Simulation summary

Task: estimate the r2SCAN result for Ni8Pt2Si (C2/m).
Answer: elastic stiffness C44 111 GPa, elastic stiffness C55 57.1 GPa, elastic stiffness C66 116 GPa, elastic stiffness C15 -28.4 GPa, elastic stiffness C25 -2.4 GPa and elastic stiffness C35 27.1 GPa

Q: What does PBEsol give for a (101)-cut slab of CaGe3 (ca. 13 Å thick, outermost germanium exchanged for tin)?
A: The vacuum work function is 4.1 eV.

Task: estimate the SCAN result for dipotassium telluride (Fm-3m).
Answer: unit cell dimension a 8.150 Å
Experiment gives K2Te (Fm-3m) a = 8.168 Å (antifluorite).

Q: What does r2SCAN give for a random substitutional alloy of BaNb0.25Sn0.75O3 (Pm-3m)?
A: The mixing energy is 11.0 meV atom⁻¹, the mixing enthalpy interaction parameter is 0.293 eV per shared site, the net spin moment m_s is 0.04 Bohr magnetons per atom, the D_calc is 6.97 g/cm^3 and the excess volume over the linear Vegard interpolation between end members is 1.1 %.

Q: What does HSE06 + spin-orbit coupling give for Si/Si0.75Ge0.25 on Si0.6875Ge0.3125(001)?
A: The barrier height for electrons going from Si to Si0.75Ge0.25 is 0.200 eV, the barrier height for holes going from Si to Si0.75Ge0.25 is -0.133 eV, the calculated band gap of Si is 0.918 eV and the calculated band gap of Si0.75Ge0.25 is 0.985 eV.
In the lab, the interface of Si with Si0.75Ge0.25 shows a conduction band offset of 0 eV (in size, film, strained, on unstrained Si (y = 0), error 60 meV, in situ x-ray photoemission) and a valence band offset of 180 meV (Si0.75Ge0.25's edge is the higher, film, strained, on unstrained Si (y = 0), error 60 meV, in situ x-ray photoemission).

Task: estimate the r2SCAN result for NbRhGe (F-43m) (+1% uniaxial strain parallel to [110]).
Answer: volume 18 Å3/atom

Task: estimate the r2SCAN+rVV10 shifted to the HSE06 gap result for (H3O)Nd(SO4)2 (P2_1/c).
Answer: long-wavelength refractive index 1.67, ε_inf 2.79, optical constant n at 589 nm 1.68, double refraction at long wavelengths 0.023, refractive-index anisotropy at 589 nm 0.025 and reciprocal dispersive power 73

Task: estimate the r2SCAN result for Be7Ni8Cr14Sn2O40 (P1).
Answer: D_calc 5.16 g/cm^3 and cohesive energy E_c 5.44 eV/atom

Q: What does r2SCAN give for scandium(III) tellurite (P6_3/m) (at T = 300 K)?
A: The grain-interior phonon thermal conductivity parallel to a at 100 nm grain size is 0.88 W/(m K), the κ_L ∥ b (within one 100 nm grain) is 0.88 W/(m K) and the intragranular κ_lat along the c axis (grain size 100 nm) is 2.4 W/(m K).

Task: estimate the r2SCAN result for Ba3AuZn (P2_1/m).
Answer: NN Zn–Zn separation 2.51 Å, nearest-neighbour bond length d(Ba–Au) 3.36 Å and nearest-neighbour bond length d(Ba–Zn) 3.44 Å

Q: What does r2SCAN give for Sr2Pt3Ga5 (Ibam)?
A: The real part ε_1 of the complex permittivity for 633 nm light is -7.1 and the imaginary part of the relative permittivity at 633 nm is 16.

Task: estimate the r2SCAN+rVV10 result for Th5Ge4Te (Immm).
Answer: calculated energy gap 0.0 eV

Q: What does r2SCAN give for TiRh6Al (P4/mmm)?
A: The maximum ρλ over the transport axes is 10.6 ×10⁻¹⁶ Ω m².

Q: What does r2SCAN+rVV10 with HSE06 band edges give for N at the O position in Li2HPO3·H2O (P2_1/c) (position 4e, fractional coordinates 0.26, 0.14, 0.25, with the crystal's decomposition phases as atomic reservoirs)?
A: The energy of defect formation with the Fermi level at the gap centre is 1.52 eV.

Task: estimate the r2SCAN with HSE06 band edges result for O vacancy in K6Si2O7 (P21/c) (site 4e at 0.43 0.66 0.63) (remark: further charges may be stable).
Answer: (+2/0) level relative to the valence band maximum 2.94 eV and (+2/0) level's depth below the conduction band minimum 2.31 eV

Task: estimate the r2SCAN result for SrRh2Zn2 (I4/mmm).
Answer: NN Rh–Rh separation 2.49 Å, nearest-neighbour bond length d(Rh–Zn) 2.52 Å and nearest-neighbour bond length d(Sr–Rh) 3.28 Å

Q: What does r2SCAN+rVV10 give for Cs2TiSe4 (C2/m)?
A: The E above hull is 39 meV atom⁻¹, the cohesive energy E_c is 3.74 eV/atom and the D_calc is 4.14 g/cm^3.

Q: What does HSE06 give for Hf at the Y position complexed with F at the O position in cubic yttrium(III) oxide (Ia-3)?
A: The binding energy (F_{O}^{+1} + Hf_{Y}^{+1} -> (F_{O}-Hf_{Y})^{+2}, energy released on pairing) is -0.42 eV, the binding energy (F_{O}^{-1} + Hf_{Y}^{+1} -> (F_{O}-Hf_{Y})^{0}, energy released on pairing) is 0.44 eV, the binding energy (F_{O}^{-1} + Hf_{Y}^{0} -> (F_{O}-Hf_{Y})^{-1}, energy released on pairing) is 0.26 eV and the binding energy (F_{O}^{-1} + Hf_{Y}^{-1} -> (F_{O}-Hf_{Y})^{-2}, energy released on pairing) is 0.15 eV.

Task: estimate the r2SCAN result for LaMg2ZnP3 (P6_3/mmc).
Answer: electron Fröhlich parameter α_e 0.962, electron polaron binding energy 30 meV, effective mass of the electron polaron 0.62 mₑ and average energy of the polar longitudinal-optic modes 31 meV

Q: What does r2SCAN give for Gd2Zr2O5Se2 (I4/mmm)?
A: The E above hull is 25 meV atom⁻¹, the cohesive energy E_c is 6.78 eV/atom and the D_calc is 6.27 g/cm^3.

Task: estimate the r2SCAN result for ordered RhGe0.5Si0.5 (P2_1/m).
Answer: maximum ρλ over the transport axes 59.6 ×10⁻¹⁶ Ω m²

Task: estimate the r2SCAN+rVV10 with HSE06 band edges result for Sb at the Te position in cadmium telluromolybdate (P-42_1m).
Answer: (+1/-1) level relative to the valence band maximum 1.89 eV and (+1/-1) level's depth below the conduction band minimum 2.44 eV

Task: estimate the r2SCAN result for Hf2VRu5B2 (P4/mbm).
Answer: D(E_F) 0.32 per eV per atom

Task: estimate the r2SCAN result for In4NSbPAs (Cm) (+1.5% uniaxial strain parallel to [010]).
Answer: strain energy per atom 1.437 meV atom⁻¹ and σ (uniaxial, tension positive) 1.201 GPa

Q: What does r2SCAN+rVV10 with HSE06 band edges give for a native Hg interstitial in ordered Mg0.5Hg0.5Se (P3m1) (at the defect's most favorable μ limit) (remark: further charges may be stable)?
A: The ΔE_f(q = +2) with the Fermi energy at the VBM is -0.23 eV, the ΔE_f(q = +1) with the Fermi energy at the VBM is 0.75 eV and the ΔE_f(q = 0) with the Fermi energy at the VBM is 1.49 eV.

Q: What does r2SCAN shifted to the HSE06 gap give for CaRhRuO6 (P-31c)?
A: The long-wavelength refractive index is 3.31, the ε_inf is 10.9, the optical constant n at 589 nm is 2.36, the double refraction at long wavelengths is 1.046, the refractive-index anisotropy at 589 nm is 1.902 and the photon energy at which the direct absorption coefficient reaches 1 μm⁻¹ is 1.28 eV.

Task: estimate the r2SCAN+rVV10 shifted to the HSE06 gap result for Fr2ZnS2 (Ibam).
Answer: refractive index along the a axis at 589 nm 2.12, refractive index for 589 nm light polarised parallel to the b-axis 2.12 and refractive index for 589 nm light polarised parallel to the c-axis 2.20

Q: What does r2SCAN shifted to the HSE06 gap give for K2Ni3S4 (Fddd)?
A: The calculated absorption onset energy minus bandgap is 0.36 eV, the photon energy at which the direct absorption coefficient reaches 10 μm⁻¹ is 2.84 eV, the direct contribution to the absorption coefficient at 589 nm is 0.00 per μm and the η_max of an ideal 0.5 μm thick solar cell (direct transitions only) is 9.9 %.

Q: What does r2SCAN give for KNaSrCaI6 (R3)?
A: The calculated energy gap is 4.7 eV.

Q: What does r2SCAN give for V2Rh3Zn (P4/mmm)?
A: The width of the hyperbolic region is 0.00 eV and the average imaginary part of the interband relative permittivity (800–2500 nm) is 49.

Q: What does r2SCAN+rVV10 give for CdAlCl4 (P-1)?
A: The average Cd Bader charge is 0.68 e, the average Al Bader charge is 2.46 e and the average Cl Bader charge is -0.78 e.

Q: What does r2SCAN+U give for iron(III) phosphate (Cmcm)?
A: The highest magnetic moment on any atom is 3.98 μ_B, the net magnetization is 0.00 T and the ferromagnetic stabilization energy relative to the lowest competing magnetic order is -23 meV per magnetic atom.
In experiments on FePO4 (Pnma), the ordered moment is 4.15 μB (for Fe, at 2 K, by neutron diffraction, on a powder).